Calculated properties

* Ca2CeTaN4 [P2/m]: HSE06 calculated band-gap energy 0.00 eV
* orthorhombic LaYO3 [Pnma]: r2SCAN calculated band-gap energy 4.97 eV
* ScCo4Zn [F-43m, no. 216], uniaxial strain ∥ [111]: +4.5%: MS-B86bl calculated band-gap energy 0.00 eV
* In2Si2O7 [Fd-3m]: HSE06 calculated band-gap energy 3.71 eV
* Ba2GaSbO6 [Fm-3m, no. 225]: evGW@r²SCAN calculated band-gap energy 2.77 eV
* AuP [Imma, no. 74]: HSE06 calculated band-gap energy 1.14 eV
* CaAgCl3 [C2/m]: HSE06 calculated band-gap energy 4.67 eV
* P (elemental phosphorus) [P-3m1, no. 164]: HSE06 calculated band-gap energy 0.80 eV [measured: P (black phosphorus (orthorhombic), Cmce): band gap = 0.33 eV (4.4 K, scanning tunneling spectroscopy)]